First-principles data

Mg2 Rh1 Sb1 (Fm-3m) by DFT (r2SCAN) => volume per atom 18.3 Å^3/atom
La2 Pt2 Sb1 (Immm) by DFT (r2SCAN) => volume per atom 24.6 Å^3/atom
Br1 I2 Lu1 (C2/m) by r²SCAN+rVV10 => volume per atom 38.8 Å^3/atom
Ba1 Mg1 Na3 Sn1 (P4/nmm) by DFT (r2SCAN) => volume per atom 37.7 Å^3/atom
SrLaRu4As4 (P4/mmm) by DFT (r2SCAN) => volume per atom 19.5 Å^3/atom
TiTaC2 (P2/m), +0.75% uniaxial strain along [001] by PET-OMAD-S (machine-learned potential) => volume per atom 10.5 Å^3/atom
cubic AlP, +1% biaxial strain in the (001) plane by PET-MAD-S 1.6 (machine-learned potential) => volume per atom 20.7 Å^3/atom
B2 Ba1 C1 Rh2 (I4/mmm) by DFT (r2SCAN) => volume per atom 13.7 Å^3/atom
Eu1 F1 S2 Sb1 (P4/nmm) by r²SCAN+rVV10 => volume per atom 20.8 Å^3/atom
Cu (Fm-3m), +1.6% biaxial strain in the (001) plane by EAM (force field) => volume per atom 12.1 Å^3/atom [lab value: unstrained Cu (Fm-3m): volume 11.81 Å³/atom (diffraction)]
Bi1 Na3 O4 (Cmmm) by DFT (r2SCAN) => volume per atom 12.9 Å^3/atom [lab value: Bi1 Na3 O4 (P2/c): volume 13.08 Å³/atom (diffraction)]
Li1 N1 O3 (R-3c) by r²SCAN+rVV10 => volume per atom 9.2 Å^3/atom
Cd1 Th2 (I4/mcm) by r²SCAN+rVV10 => volume per atom 29.3 Å^3/atom
Cs6W2MoO12 (C2/m) by DFT (r2SCAN) => volume per atom 23.3 Å^3/atom
CdCl2-type CdBr2 by PET-OMat-S+D3(BJ) (machine-learned potential) => volume per atom 29.2 Å^3/atom
H1 Pd3 Yb1 (Pm-3m) by DFT (r2SCAN) => volume per atom 13.9 Å^3/atom
Al7 Cu16 Sm6 (Cm) by DFT (r2SCAN) => volume per atom 16.4 Å^3/atom
Th2NiC2 (I4/mmm) by r²SCAN+rVV10 => volume per atom 17.3 Å^3/atom
C1 Ge1 Si2 (Cm) by DFT-PBEsol => volume per atom 14.9 Å^3/atom
Al1 B2 N2 P1 (I-4m2), -1.2% uniaxial strain along [100] by DFT (LDA) => volume per atom 9.1 Å^3/atom
ZrSnSe4 (P2/m) by optB86b-vdW => volume per atom 25.9 Å^3/atom
KLaO2 (R-3m) by LAK => volume per atom 18.9 Å^3/atom [lab value: volume 18.49 Å³/atom (diffraction)]
rock-salt BaS by revTPSS => volume per atom 33.0 Å^3/atom [lab value: volume 32.58 Å³/atom (diffraction)]
Au1 Cl1 O1 (R-3) by r²SCAN+rVV10 => volume per atom 19.0 Å^3/atom [lab value: volume 18.98 Å³/atom (diffraction)]
NaCl-type CsBr by PET-OMAD-S (machine-learned potential) => volume per atom 46.4 Å^3/atom
RbGaSnTe4 (P4/nbm) by r²SCAN+rVV10 => volume per atom 38.1 Å^3/atom
hcp Zn (P63/mmc) by WC => volume per atom 14.5 Å^3/atom [lab value: volume 15.21 Å³/atom (diffraction)]
hexagonal La2O3, +1% uniaxial strain along [11-20] by DFT-PBEsol => volume per atom 16.0 Å^3/atom [lab value: unstrained La2O3 (Ia-3): volume 18.62 Å³/atom (diffraction)]
Na2Ga2O(BO3)2 (P312) by DFT (r2SCAN) => volume per atom 12.3 Å^3/atom
Nd2 O9 Ti3 (C2/m) by DFT (r2SCAN) => volume per atom 12.3 Å^3/atom
bcc W, -2% biaxial strain in the (001) plane by PET-OMat-S (machine-learned potential) => volume per atom 15.8 Å^3/atom [lab value: unstrained W (Im-3m): volume 15.85 Å³/atom (298 K, diffraction)]
La1 Li1 Se2 (I41/amd) by r²SCAN+rVV10 => volume per atom 26.3 Å^3/atom